Simulation summary

Compound, Space group, Case, Method, Remark, Result, observed
CeCoGa, C2/m, -, r²SCAN, "metallic, and in good metals electrons carry most of the heat", bulk/shear modulus ratio 1.90; longitudinal wave speed cL 4.35 km/s; transverse wave speed cT 2.42 km/s; average acoustic velocity 2.69 km/s; Debye temperature θD 305 K; amorphous limit of the lattice thermal conductivity 0.74 W/(m K), -
ScHf2Sb, Cmcm, -, r²SCAN, -, "CIELAB lightness L* 72; redness (a*) 5; CIELAB b* (+ yellow, − blue) -1; C* 5", -
Y6RhP2S3, C2/m, -, r²SCAN, -, ⟨q_Bader⟩(Y) 1.79 e; ⟨q_Bader⟩(Rh) -2.05 e; ⟨q_Bader⟩(P) -1.99 e; ⟨q_Bader⟩(S) -1.57 e, -
trigonal Na4Ti5O12(11-22) surface, -, -, r²SCAN+rVV10, -, E_vac − E_VBM 6.60 eV, -
NiGaCr4S8, F-43m, -, r²SCAN and PBEsol+U, -, highest polar LO phonon frequency 397 cm^-1, -
Ni4SnSiO8, F-43m, under 8 GPa, rigid-ion Morse (force field), -, lowest ω_opt(Γ) (< 0 if imaginary) 146.9 cm^-1, -
NaZn2InTe4, I-42m, -, HSE06, -, calculated smallest direct gap 1.92 eV, -
Pd solute in Ni at 600 K, -, -, r²SCAN, -, free energy of grain boundary segregation -0.395 eV; lowest site segregation energy ΔE_seg -0.669 eV; solute misfit volume 5.12 Å^3, -
InTi5S8, C2/m, -, r²SCAN, -, largest magnetic moment from the spin density integrated over an atomic sphere 0.56 Bohr magnetons, -
RbPt4O8, R-3m, -, r²SCAN, -, volume magnetization μ0M 0.051 T; spin polarization ratio at the Fermi level 100 %, -
FeNi2Cu, Pmmm, -, r²SCAN, -, Fermi-level density of states 0.52 per eV per atom, -
wurtzite aluminum antimonide, P63mc, "Al_Sb center, at the allowed chemical potentials that minimize its formation energy", r²SCAN+rVV10 with HSE06 band edges, further charges may be stable, energy of formation for net charge -1 with the electron chemical potential at the VBM 2.82 eV; energy of formation for net charge -2 with the electron chemical potential at the VBM 3.67 eV, -
La6Sn2Ge, Amm2, -, r²SCAN, -, Fermi-level density of states 0.71 per eV per atom, -
Ge2SeS, R3m, hole transport, HSE06 + SOC, -, peak τ-scaled power factor σS²/τ at room temperature 5.7 ×10¹⁰ W/(m K² s); peak τ-scaled power factor σS²/τ at 600 K 14 ×10¹⁰ W/(m K² s); peak τ-scaled power factor σS²/τ at 900 K 23 ×10¹⁰ W/(m K² s), -
Cu2ZnSnSeS3, P1, V_Zn center, DD-RSH-CAM, -, (2-/-) level relative to the valence band maximum 1.00 eV; (2-/-) level's depth below the conduction band minimum 0.54 eV, -
spinel Cu2GeO4, -, -, r²SCAN+U, -, G 61 GPa; tensile modulus 157 GPa, -
Ag4NiCo2MnO8, P312, -, r²SCAN+U, -, V/N 11.3 A^3/atom, -
Li2Ge4O9, Pca21, -, r²SCAN, -, calculated Eg^dir 3.705 eV, -
La3NiAl4, Pmmn, -, r²SCAN, -, "CIELAB lightness L* 80; redness (a*) -1; CIELAB b* (+ yellow, − blue) 3; C* 3", -
α-PbO2-type titanium dioxide, -, -, PBEsol, -, V/N 10.2 A^3/atom, TiO2 (P42/mnm): volume = 10.41 Å³/atom (diffraction)
Cd2Si2AsP3, C2, -, r²SCAN + SOC, -, 900 K thermoelectric power (TEP) without doping -295 μV K⁻¹, -
CaMnF5, P21/c, -, r²SCAN+U, -, molecular-field ordering temperature 108 K; Curie–Weiss temperature -107 K; magnon bandwidth 14 meV; maximum magnon velocity 8.4 km/s, -
HfZrTa2Ge2, I4mm, "neutral Zr_Ta center, 30-atom host supercell", HSE06, -, density of states N(E) averaged over approximately EF ± 0.4 eV 0.404 states/eV per atom, -
Cu2HgSnTe2Se2(110) surface, C2, "outermost layer Se, subsurface Cu, Se and Sn", r²SCAN+rVV10, -, WF 5.73 eV, -
CsLiLa2O4, Cmcm, -, HSE06, -, calculated smallest direct gap 4.71 eV; calculated band gap with SOC 4.56 eV, -
film of I4/mmm Pt2Si(100) on P4mm PbTiO3(100), -, -, r²SCAN+rVV10, this method failed a lab check: work of separation, work of separation 1.21 J/m^2, -
Mg2B24C, P-4n2, "V_B center, 8i position, fractional coordinates 0.08, 0.33, 0.6", r²SCAN with HSE06 band edges, -, ZPL energy for hole capture by the -2 charge state 1.94 eV; E_rel (h⁺ capture at q = -2) 0.29 eV; avg. phonon energy (h⁺ capture at q = -2) 80 meV; photoluminescence peak energy for radiative recombination of a valence-band hole with the defect in charge state -2 1.65 eV, -
Fe2Co2Al, R-3m, -, r²SCAN, -, interband part of Im ε(ω) at a photon energy of 3 eV 15; interband part of Im ε(ω) at a photon energy of 5 eV 6.2, -
MgAlGaSe4, P222, superlattice with a 3 + 3 repeat, HSE06, doubtful, harmonic mean of the directional hole effective masses 0.905 m_0, -
UIr2Si2, I4/mmm, -, PBEsol, -, density of states N(E) averaged over approximately EF ± 0.4 eV 1.374 states/eV per atom; polycrystalline shear modulus in the Voigt-Reuss-Hill approximation 116.2 GPa; E_Hill 294.4 GPa; maximum local spin moment 1.607 Bohr magnetons; Poisson's ratio (Voigt–Reuss–Hill average) 0.266; longitudinal acoustic velocity (polycrystalline average) 5.078 km/s, "UIr2Si2 (CaBe2Ge2 type, P4/nmm): ordered moment = 0.1 μB (for U, neutron diffraction)"
Sc3Se2S2, C2/m, -, r²SCAN, -, Sc root mean square displacement (1D RMSD) at 298 K 0.086 Å; Se root mean square displacement (1D RMSD) at 298 K 0.083 Å; S root mean square displacement (1D RMSD) at 298 K 0.080 Å, -
YGa3N4, I-42m, in the unit cell of InGa3N4, HSE06, -, calculated Eg^dir 3.513 eV, -